First-principles data

According to r2SCAN, Sc3CoC4 in Immm has a volume of 11.1 Å³/atom. Experimentally, Sc3CoC4 (Immm) has a volume of 11.11 Å³/atom (293 K, diffraction).